Sr2TiRuO6 [P4/mmm] | DFT (r2SCAN) | volume: 12.0 Å³ per atom
Ti₃Pd₂Zn [P4mm] | DFT (r2SCAN) | volume: 15.5 Å³ per atom
Zn₂SeO [P4̄m2] | MACE-MPA-0 (machine-learned potential) | volume: 17.1 Å³ per atom
HfWN2 [P-6m2] | DFT (r2SCAN) | volume: 12.5 Å³ per atom
C₁₄H₁₁KO₄ [C2/c] | r2SCAN+rVV10 | volume: 9.9 Å³ per atom
Cu₂GeTe₁.₄₆₇S₁.₅₃₃ [Imm2], disordered solid solution | r2SCAN+rVV10 | volume: 21.9 Å³ per atom
Ag₄TeO₅ [I4/m] | DFT (r2SCAN) | volume: 13.8 Å³ per atom
BaCu₂Sb₄ [Fddd] | r2SCAN+rVV10 | volume: 28.5 Å³ per atom
SnHfS₃ [Pnma] | DFT (r2SCAN) | volume: 24.6 Å³ per atom; vs observed: volume = 23.42 Å³/atom (diffraction)
Sn₂SiC [R3m] | r2SCAN+SOC | volume: 19.7 Å³ per atom
Sn₃Si₇ [Imm2] | GFN1-xTB (tight binding) | volume: 24.9 Å³ per atom
Mg₂HgCdTe₄ [I4̄] | r2SCAN+rVV10 | volume: 34.0 Å³ per atom
Al2SiO5 [C2/m] | DFT (r2SCAN) | volume: 8.9 Å³ per atom; vs observed: Al2SiO5 (P-1): volume = 9.19 Å³/atom (diffraction)
La3SCl3 [I4132] | r2SCAN+rVV10 | volume: 27.4 Å³ per atom
In₅Ga₂P₅As₂ [R3m], at 3 GPa | hybrid DFT (HSE06) | volume: 23.9 Å³ per atom
BaBi₂HfO₆ [R3] | hybrid DFT (HSE06) | volume: 16.3 Å³ per atom
YTiB₄ [P6/mmm] | DFT (r2SCAN) | volume: 10.2 Å³ per atom
merenskyite (palladium ditelluride) | SevenNet-l3i5 (machine-learned potential) | volume: 25.3 Å³ per atom; vs observed: volume = 23.90 Å³/atom (113 K, diffraction)
LiPtH₂F₈ [P1̄] | r2SCAN+rVV10 | volume: 10.9 Å³ per atom
Cs₄Cd₂SnSi [Amm2] | DFT-PBEsol | volume: 41.5 Å³ per atom
Li₄GaAl₃O₈ [R3̄m] | DFT (r2SCAN) | volume: 8.2 Å³ per atom
CdPb₃S₃Se [R3m] | DFT (r2SCAN) | volume: 33.0 Å³ per atom
Ba₄CaTe₅ [R3̄m], +3% biaxial strain in the (0001) plane | DFT (r2SCAN) | volume: 42.9 Å³ per atom
Hf3Fe [Cmcm] | CHGNet 0.3.0 (machine-learned potential) (remark: doubtful: it relaxed to a cell whose proportions differ from the given one's by over 8%) | volume: 19.1 Å³ per atom